compound & space group & method & remark & volume dependence of the magnetic moment, ∂ln m/∂ln V & bulk modulus B [GPa] & expt. \\
\hline
Sc3FeAg & P21/m & r²SCAN & - & 0.85 & 71.4 & - \\
VMo$_{2}$O$_{6}$ & P4$_{2}$/mnm, tetragonal & r2SCAN+U & - & 0.28 & 246 & - \\
Sr$_{3}$HfV$_{2}$O$_{9}$ & C2, monoclinic & r2SCAN+U & - & 0.68 & 167 & - \\
CoRh$_{4}$Ga$_{3}$ & Pmmm, orthorhombic & r²SCAN & - & 0.41 & 209 & - \\
ScFe4Ga4Al4 & I4/mmm & r²SCAN & - & 1.89 & 106 & - \\
FeRh$_{2}$Pt$_{8}$ & C2/m, monoclinic & r²SCAN & - & 2.14 & 253 & - \\
Fe$_{3}$Al & P6$_{3}$/mmc, hexagonal & r²SCAN & - & 0.64 & 152 & Fe3Al (Fm-3m): bulk modulus 144 GPa (single crystal, single-crystal elastic constants) \\
Ba$_{4}$Y$_{2}$Cu$_{5}$FeO$_{14}$ & Cmmm, orthorhombic & r2SCAN+U & - & 0.22 & 117 & - \\
Na$_{2}$Cu$_{2}$B$_{12}$O$_{21}$ & C2/c, monoclinic & r²SCAN & - & 0.03 & 29.8 & - \\
MgCoRhGa & F$\bar{4}$3m, cubic & r²SCAN & - & 1.80 & 136 & - \\
BaSrGa & I4mm & r2SCAN+rVV10 & - & 1.97 & 17.9 & - \\
Ni$_{4}$Pd$_{5}$ & Immm, orthorhombic & r²SCAN & - & 0.45 & 178 & - \\
NiPtSnO$_{6}$ & P4$_{2}$nm, tetragonal & r2SCAN+U & - & 3.26 & 159 & - \\
ZnCr$_{2}$Te$_{4}$ & Fd$\bar{3}$m, cubic & r2SCAN+rVV10 & - & 0.58 & 60.8 & - \\
Mn$_{2}$Fe & I4/mmm, tetragonal & r²SCAN & - & 0.61 & 95.7 & - \\
Nb2VSe6 & P-1 & r2SCAN+rVV10 & - & 1.03 & 27.9 & - \\
MnFe$_{2}$Co & I4/mmm, tetragonal & r²SCAN & - & 0.82 & 152 & - \\
TmMn$_{6}$Sn$_{6}$ & P6/mmm, hexagonal & r²SCAN & 4f moments left out & 0.92 & 63.8 & - \\